First-principles data

When conduction-band electrons in nordenskiöldine (CaSn(BO3)2) is calculated with r2SCAN+SOC, the maximum PF/τ at 300 K is 3.7 ×10¹⁰ W/(m K² s), the maximum PF/τ at 600 K is 10 ×10¹⁰ W/(m K² s) and the maximum PF/τ at 900 K is 19 ×10¹⁰ W/(m K² s).
When the Mg–Zn antisite pair in ordered Mg0.125Zn0.875Se in F-43m, no. 216 (charge: 0) is calculated with r2SCAN, the energy required to interchange two atoms on nearby lattice sites is -0.09 eV.
When Mg5AgAu3 in P63/mcm, no. 193 is calculated with r2SCAN, the free-carrier plasma frequency is 6.16 eV, the root-mean-square Fermi velocity is 10.0 ×10⁵ m/s, the ρ0λ product is 13.6 ×10⁻¹⁶ Ω m², the lowest Drude plasma frequency is 6.00 eV, the ħω_p (max) is 6.47 eV and the product of resistivity and electron mean free path along the most favourable axis is 12.0 ×10⁻¹⁶ Ω m².
When Zn-site vanadium in chalcopyrite zinc germanium arsenide (in the growth that favours it most) is calculated with r2SCAN with HSE06 band edges, the defect formation energy E^f for a mid-gap Fermi level is 1.28 eV.
When Cd3PCl3 in Pm, no. 6 is calculated with HSE06, the volume is 31.6 Å^3/atom. When Cd3PCl3 (P-3m1) is measured, the volume is 25.71 Å³/atom (diffraction).
When HfTiN2O in I4mm, no. 107 (-1.6% biaxial strain in the (110) plane) is calculated with r2SCAN, the relative change in the (110) interplanar spacing is 0.865 %.
We ran r2SCAN+rVV10 on a BaGdAuSe3(011) slab in Cmcm, no. 63 (terminated by Au over Se) and found that its local magnetic moment of the topmost Gd atoms is 6.99 μ_B.
When ZnAuSb in P63mc, no. 186 is calculated with HSE06, the DOS within ~0.2 eV of EF is 0.290 states/eV per atom.
We ran r2SCAN+rVV10 on amorphous Sn52In26Ga22 oxide (remark: a learned potential made the glass) and found that its optical dielectric constant is 4.24 and its εs is 14.2.
We ran r2SCAN on Ba2TbReO6 in Fm-3m, no. 225 (remark: 4f moments left out) and found that its logarithmic volume derivative of the magnetic moment is 0.39 and its incompressibility K is 155 GPa.
When TiCoNiSi in F-43m, no. 216 is calculated with r2SCAN, the titanium 3d density of states at the Fermi energy per eV per titanium atom is 0.49, the cobalt 3d density of states at the Fermi energy per eV per cobalt atom is 0.38, the nickel 3d density of states at the Fermi energy per eV per nickel atom is 0.50 and the silicon 3p density of states at the Fermi energy per eV per silicon atom is 0.11.
We ran r2SCAN+SOC on Na3NpO4(OH)2 in Fdd2 (remark: The undoped crystal's own electrons and holes change the coefficient by 10 μV/K or more up to 10¹⁸ per cm³ at 900 K, and the second set's often at heavier doping and lower temperature too. Those values hang on the gap, and on giving electrons and holes the same relaxation time. r2SCAN usually makes a gap too narrow. HSE06 gives these bands a gap of 3.14 eV; The holes are so heavy that they may hop rather than move in bands, which the calculation assumes) and found that its intrinsic thermopower at 900 K with a scattering rate proportional to the density of states is 767 μV K⁻¹.
When O vacancy in Sr2Hf3O8 in C2/m (site 4i at 0.4 0 0.54, in the growth that favours it most) is calculated with r2SCAN with HSE06 band edges (remark: further charges may be stable), the formation energy (charge +2, Fermi level at VBM) is -6.34 eV, the formation energy (charge +1, Fermi level at VBM) is -3.02 eV and the formation energy (charge 0, Fermi level at VBM) is 1.27 eV.
We ran r2SCAN on Y6Pd13Ga4 in Im-3m, no. 229 and found that its formation energy from the elements is -0.91 eV atom⁻¹.
When a ScCuOS(100) slab in P4/nmm, no. 129 (3.6 Å film) is calculated with PBEsol, the surface IP is 4.52 eV.
We ran HSE06 on Na3La5Cl18 in P-6 and found that its calculated smallest direct band-gap energy Eg,dir is 5.76 eV and its calculated band-gap energy (incl. SOC) is 5.68 eV.